First-principles data

Calculations on p-type conduction in Sr2GaGeN in P21/m, #11 with HSE06 with spin–orbit coupling yield a highest power factor over relaxation time (with a coefficient of at least 100 microvolt per K, 300 K) of 8.6 ×10¹⁰ W/(m K² s).

Calculations on the calcium tantalum oxide CaTa2O6 in Pmc21, #26 with r2SCAN yield a density of 7.12 g/cm³, an energy above competing phases of 28 meV/atom and a cohesive energy of 7.16 eV/atom.

With r2SCAN+U, we obtain for the lithium chromium vanadium oxide Li2CrVO4 in C2/m, #12 a net magnetic moment of 0.1 μB per atom.

With r2SCAN+rVV10, we obtain for BaCa3Se4 in P4/mmm an elastic constant (C11) of 86.3 GPa, an elastic constant (C12) of 41.3 GPa, an elastic constant (C13) of 17.1 GPa, an elastic constant (C33) of 113 GPa, an elastic constant (C44) of 23.3 GPa and an elastic constant (C66) of 47.0 GPa.

Calculations on YFe3Ga2 in P6/mmm with r2SCAN yield a site moments (Y) of -0.38 μB, a site moments (Fe) of 2.48 μB and a site moments (Ga) of -0.12 μB.

Calculations on Sc2NbZn intermetallic in P4/mmm, #123 with MACE-MPA-0 (machine-learned potential) yield a volume of 20 Å³ per atom.

Calculations on DyPSeS3 in P-1, #2 with r2SCAN+rVV10 yield a volume of 24 Å³ per atom.

Calculations on VFeRuAl in F-43m with HSE06 with spin–orbit coupling yield a undoped carriers of each sign (600 K) of 6.2e+16 per cm³ and a undoped carriers of each sign (900 K) of 1.4e+18 per cm³.

Calculations on MgTaCoIr intermetallic in F-43m, #216 with r2SCAN yield an interband ε2 (3 eV) of 21 and an interband ε2 (5 eV) of 9.7.

With r2SCAN, we obtain for TaAl14 intermetallic in P42/mnm, #136 a reflectance (450 nm) of 78 %, a reflectance (550 nm) of 77 %, a reflectance (633 nm) of 77 % and a reflectance (650 nm) of 78 %.

Calculations on RbMgBi intermetallic in P4/nmm, #129 (-1.5% biaxial strain in the (110) plane) with HSE06 yield a lattice constant a of 4.957 Å, a lattice constant c of 8.608 Å, a density of 5.006 g/cm³, a mean distance to the nearest neighbour of 3.234 Å, a shortest distance from Rb to its first shell of neighbours of 3.714 Å and a longest distance from Rb to its first shell of neighbours of 3.917 Å.

Calculations on tungsten-site silver (AgW) in strontium tungsten oxide SrWO4 in C2/c, #15 (1 in 4) with HSE06 yield a lattice constant c of 12.06 Å, a mean distance from the doped site to its 4 nearest neighbours of 1.985 Å and a change in volume per atom of 0.219 %.

Calculations on the rubidium barium iodide Rb2Ba3I8 in C2/m, #12 with r2SCAN+rVV10 yield a net magnetic moment of 0.0 μB per atom.

Calculations on the potassium neptunium tin sulfide K2NpSnS4 in P2/m, #10 with r2SCAN+rVV10 yield a field gradient Vzz (Sn) of 1.50 ×10²¹ V/m² and a field gradient's asymmetry (Sn) of 0.31.

Calculations on C10H24ClGaN2O2 in P-1, #2 with r2SCAN+rVV10 yield a distance to the next valence band of 0.04 eV.

With r2SCAN, we obtain for Mg3Rh2Al7 intermetallic in C2/c, #15 a field gradient Vzz (Rh) of -1.61 ×10²¹ V/m² and a field gradient's asymmetry (Rh) of 0.65.

Calculations on C5H12BaCl2O11P2 in C2/m, #12 with r2SCAN+rVV10 yield an electrons per atom (filled shells, P 3p) of 1.4, a band centre from the valence band top (filled shells, P 3p) of -5.39 eV, an electrons per atom (filled shells, O 2p) of 4.9, a band centre from the valence band top (filled shells, O 2p) of -2.85 eV, an electrons per atom (filled shells, Cl 3p) of 5.1 and a band centre from the valence band top (filled shells, Cl 3p) of -2.34 eV.

Calculations on C11H12CuMoN2O9P2 in P-1, #2 with HSE06 yield a calculated least direct gap of 3.72 eV.

Calculations on Mo2SiO5 in R32, #155 with r2SCAN yield a volume of 12 Å³ per atom.

With r2SCAN, we obtain for the niobium aluminum boride NbAlB3 in Cmcm, #63 an elastic constant (C44) of 205 GPa, an elastic constant (C55) of 151 GPa and an elastic constant (C66) of 133 GPa.

With optPBE-vdW, we obtain for NiSn4 intermetallic in Fmmm, #69 a volume of 25 Å³ per atom.

With r2SCAN with spin–orbit coupling, we obtain for p-type conduction in Bi2Cu2O2SeS in P4mm, #99 (remark: The undoped crystal's own electrons and holes change the coefficient by 10 μV/K or more up to 10¹⁸ per cm³ at 300 K, up to 10¹⁹ at 600 K and up to 10²⁰ at 900 K, and the second set's often at heavier doping and lower temperature too. Those values, of which some even have their sign reversed, hang on the gap, and on giving electrons and holes the same relaxation time. r2SCAN usually makes a gap too narrow. HSE06 gives these bands a gap of 0.82 eV) a highest power factor over relaxation time (300 K) of 26 ×10¹⁰ W/(m K² s), a highest power factor over relaxation time (600 K) of 44 ×10¹⁰ W/(m K² s) and a highest power factor over relaxation time (900 K) of 56 ×10¹⁰ W/(m K² s).

With r2SCAN, we obtain for the (10-12) surface of Lu5Ga3 intermetallic in P63/mcm, #193 a surface energy of 1.2 J/m².

Calculations on MgBeSe2 in Pna21 with a hybrid's calculation of manganese's light (HSE06 ΔSCF on r2SCAN+U's structure, scaled to measurement) yield an energy of Mn²⁺'s emission of 2.173 eV.